First-principles data

B₅N₂PAs₂ in #160 by HSE -> calculated band-gap energy 1.0 eV
Bi₂O₃ in #167 by LC-ωPBE -> calculated band-gap energy 8.2 eV; vs expt.: Bi2O3 (phase not stated): band gap 2.8 eV (300 K, direct)
LaLuV₂O₈ in #119, at the lattice parameters of LuInV₂O₈ by HSE -> calculated band-gap energy 4.5 eV
LiBaGaO₃ in #63 by HSE -> calculated band-gap energy 4.9 eV
PdSe in #131 by HSE -> calculated band-gap energy 0.0 eV; vs expt.: PdSe (B34, P42/m): band gap 0.2 eV (polycrystal, thermal gap, n-type)
Li₆V₂OF₁₁ in #1 by r2SCAN+U -> calculated band-gap energy 1.6 eV
Ba₂Mg₂Zn₂B₃As₄N₃ in #2 by r²SCAN -> calculated band-gap energy 0.6 eV
Ba2RuZnO6 in Fm-3m, -2% uniaxial strain along [111] by LDA (remark: not the ground state) -> calculated band-gap energy 0.0 eV
ZnTe in #148, start: HSE06 by GW (G0W0@HSE06) -> calculated band-gap energy 3.2 eV; vs expt.: ZnTe (F-43m): band gap 2.39 eV (2 K)
ScNb₂Si₂ in #127 by r²SCAN -> calculated band-gap energy 0.0 eV
ordered Mg₀.₂₅Cd₀.₅Hg₀.₂₅Se in #156 by HSE -> calculated band-gap energy 1.3 eV
Ca2AuAs in R3m, on the lattice of Ba2AuAs by HSE -> calculated band-gap energy 1.4 eV